DFT results

When electrons in perovskite BaZrS3 (Pnma) is calculated with HSE06+SOC, the peak thermoelectric power factor per relaxation time at 300 K is 20 ×10¹⁰ W/(m K² s), the peak thermoelectric power factor per relaxation time at 600 K is 50 ×10¹⁰ W/(m K² s) and the peak thermoelectric power factor per relaxation time at 900 K is 78 ×10¹⁰ W/(m K² s).

We ran HSE06 on a S-on-O substitution complexed with a C-on-O substitution (S_O–C_O) in monoclinic hafnium(IV) oxide (remark: a level of C_O–S_O may be missing) and found that its magnetic moment (q = +2) is 0 μ_B, its magnetic moment (q = +1) is 1 μ_B, its magnetic moment (q = 0) is 0 μ_B and its magnetic moment (q = -2) is 0 μ_B.

When CuPaBO5 (C2/c) is calculated with HSE06, the calculated Eg^dir is 3.80 eV and the bandgap calculated with spin–orbit coupling (SOC) is 3.72 eV.

We ran r2SCAN on SrCa2Ir (Cmcm) and found that its elastic tensor component C11 is 64.1 GPa, its elastic tensor component C12 is 27.5 GPa, its elastic tensor component C13 is 29.6 GPa, its elastic tensor component C22 is 25.0 GPa, its elastic tensor component C23 is 16.2 GPa and its elastic tensor component C33 is 56.0 GPa.

When Zr12AgZn3 (P4/mmm) is calculated with r2SCAN, the interband part of Im ε(ω) at a photon energy of 0.5 eV is 77, the interband part of Im ε(ω) at a photon energy of 0.75 eV is 59, the interband part of Im ε(ω) at a photon energy of 1 eV is 50, the interband part of Im ε(ω) at a photon energy of 1.25 eV is 44, the interband part of Im ε(ω) at a photon energy of 1.5 eV is 35 and the interband part of Im ε(ω) at a photon energy of 2 eV is 25.

When Ti8C4ON3 (R-3m) is calculated with r2SCAN, the interband part of Im ε(ω) at a photon energy of 3 eV is 9.3 and the interband part of Im ε(ω) at a photon energy of 5 eV is 9.3.

When CrNbSe4S (P21/m) is calculated with r2SCAN+rVV10, the rms displacement of Se along the a axis at 298 K is 0.096 Å, the r.m.s. amplitude of vibration of selenium parallel to the b axis at 298 K is 0.089 Å, the √⟨u_c²⟩ of Se at 298 K is 0.093 Å, the rms displacement of S along the a axis at 298 K is 0.082 Å, the r.m.s. amplitude of vibration of sulfur parallel to the b axis at 298 K is 0.081 Å and the √⟨u_c²⟩ of S at 298 K is 0.077 Å.

We ran r2SCAN on (SnO2)0.78(Ga2O3)0.22 glass (remark: a learned potential made the glass) and found that its low-frequency dielectric constant is 13.761.

We ran r2SCAN on C15 ScAl2 (Fd-3m) and found that its electronic density of states at the Fermi level N(EF) is 0.57 per eV per atom.

We ran r2SCAN on BaMgGa3 (I-4m2) and found that its interband part of Im ε(ω) at a photon energy of 0.5 eV is 34, its interband part of Im ε(ω) at a photon energy of 0.75 eV is 30, its interband part of Im ε(ω) at a photon energy of 1 eV is 27, its interband part of Im ε(ω) at a photon energy of 1.25 eV is 23, its interband part of Im ε(ω) at a photon energy of 1.5 eV is 23 and its interband part of Im ε(ω) at a photon energy of 2 eV is 24.

When ScGaO3 (C2/m) is calculated with SevenNet-0+D3(BJ) (machine-learned potential), the lowest ω_opt(Γ) (< 0 if imaginary) is -193.8 cm⁻¹.

When Ca2HfS4 (Cmmm) is calculated with r2SCAN, the atomic volume is 24.9 A^3/atom.

When SrZnGa2Si (Imm2) is calculated with r2SCAN, the product of resistivity and electron mean free path along the least favourable axis is 39.7 ×10⁻¹⁶ Ω m².

We ran r2SCAN with HSE06 band edges on the Li vacancy (V_Li) in Li4InAsO6 (C2) (Wyckoff position 2a (0, 0.29, 0)) (remark: further charges may be stable) and found that its zero-phonon transition energy for electron capture by the q = 0 defect is 3.58 eV, its relaxation energy for electron capture in charge state 0 is 1.52 eV, its mean phonon energy ħω for electron capture at q = 0 is 64 meV, its lower-bound Huang-Rhys factor for capture of an electron by the defect with charge 0 is 23.6, its classical CC-diagram barrier to nonradiative electron trapping by a defect of charge 0 is 0.70 eV and its Eem (radiative e⁻ capture, initial charge 0) is 2.06 eV.

We ran MVS on PdAl2 (Fm-3m) and found that its density of states within about 0.2 eV of the Fermi energy is 0.366 states/eV per atom and its Fermi velocity averaged over the Fermi surface is 11.14 10⁵ m/s.

We ran r2SCAN with HSE06 band edges on a Be-on-B substitution (Be_B) in dolomite-type barium titanium borate (R-3) (remark: further charges may be stable; The perfect crystal gains by a distortion that a defect or a carrier set off in another calculation, so it is probably unstable at 0 K, and these numbers are for the undistorted form) and found that its zero-phonon transition energy for electron capture by the q = 0 defect is 3.20 eV, its relaxation energy for electron capture in charge state 0 is 1.26 eV, its mean phonon energy ħω for electron capture at q = 0 is 78 meV, its lower-bound Huang-Rhys factor for capture of an electron by the defect with charge 0 is 16.2, its classical CC-diagram barrier to nonradiative electron trapping by a defect of charge 0 is 0.75 eV and its Eem (radiative e⁻ capture, initial charge 0) is 1.94 eV.

In the lab, AgI (F-43m) shows a density of 5.64 g/cm³ (miersite) and a formation enthalpy of -14.91 kcal/mol (zinc blende (γ)). In the lab, AgI (phase not stated) shows a cohesive energy of 108.5 kcal/mol (298 K). We ran r2SCAN+rVV10 on gamma-silver monoiodide and found that its energy above hull (E_hull) is 22 meV atom⁻¹, its cohesive energy is 2.56 eV/atom, its ρ is 5.63 g/cm^3 and its formation energy with SOC is -0.231 eV/atom.

We ran r2SCAN on Ag5In (R32) and found that its ΔHf is -0.04 eV/atom.

When Au2O(SeO3)2 (Pba2) is calculated with r2SCAN+rVV10, the calculated Eg^dir is 1.69 eV and the bandgap calculated with spin–orbit coupling (SOC) is 1.72 eV.

When Rh2Hf3O9 (C2/c) is calculated with r2SCAN, the ρ is 8.83 g/cm^3, the decomposition energy ΔEd (compound minus competing phases) is 127 meV atom⁻¹ and the cohesive energy is 6.60 eV/atom.

We ran r2SCAN on CsK2PdF5 (P4/mbm) and found that its average self-force constant of Cs is 35 N/m, its average self-force constant of K is 45 N/m, its average self-force constant of Pd is 417 N/m and its average self-force constant of F is 97 N/m.

We ran r2SCAN on ZrAl2B6 (P6/mmm) and found that its shortest B–B bond length is 1.71 Å, its shortest Al–B bond length is 2.44 Å and its shortest Zr–B bond length is 2.47 Å.

When TiMn2Rh3 (P4/mmm) is calculated with r2SCAN, the modulus of rigidity (G) is 87.7 GPa, the Young modulus is 227 GPa, the Poisson ratio is 0.30, the ρ is 9.01 g/cm^3, the B is 185 GPa and the universal elastic anisotropy index is 0.11.

We ran r2SCAN with HSE06 band edges on a Si-on-Ga substitution (Si_Ga) in SrGa2Ge2O8 (P21/c) (Wyckoff 4e, fractional coordinates (0.07, 0.69, 0.05), defect formation energy minimized over allowed chemical potentials) and found that its formation energy with the Fermi level at midgap is -0.82 eV.

We ran r2SCAN+rVV10 on CsYbInSe3 (Cmcm) and found that its site-resolved magnetic moment (Yb) is 0.13 μ_B.

When Y2CuIn (Fm-3m) is calculated with WC, the lowest ω_opt(Γ) (< 0 if imaginary) is 49.80 cm⁻¹.

Experiment gives Cu2ZnSnSe4 (I-42m) a volume of 22.93 Å³/atom (diffraction). When copper zinc tin selenide (I-42m) is calculated with r2SCAN, the atomic volume is 23.1 A^3/atom.

We ran LDA on PtAg5 (P4/mmm) and found that its density of states within about 0.4 eV of the Fermi energy is 0.375 states/eV per atom.

When SiGe3 covered by amorphous SiO1.71N0.19 is calculated with r2SCAN (remark: a learned potential made the glass; this method failed its lab check), the dielectric layer mass density is 2.292 g/cm^3 and the optical permittivity of the dielectric is 2.270.

When bismuth monotelluride (Fm-3m) is calculated with AM05, the density of states within about 0.2 eV of the Fermi energy is 0.746 states/eV per atom and the Fermi velocity averaged over the Fermi surface is 12.58 10⁵ m/s.

We ran HSE06+SOC on hole transport in Ag2AuAsS4 (I-4) and found that its peak thermoelectric power factor per relaxation time at 300 K is 32 ×10¹⁰ W/(m K² s), its peak thermoelectric power factor per relaxation time at 600 K is 60 ×10¹⁰ W/(m K² s) and its peak thermoelectric power factor per relaxation time at 900 K is 72 ×10¹⁰ W/(m K² s).

We ran r2SCAN-L on Ti4AgAl3 (I4/mmm) and found that its atomic volume is 16.1 A^3/atom.